Computed values

When CaCO3 (P-1) is calculated with PBEsol ΔSCF, scaled to measurement, the est. first 4f-to-5d transition energy of Ce(III) in absorption is 3.75 eV.